crystal & functional & average volume per atom [A^3/atom] & observed \\
\hline
perovskite KCoF3 & PBE0 & 14 & volume = 13.49 Å³/atom (diffraction) \\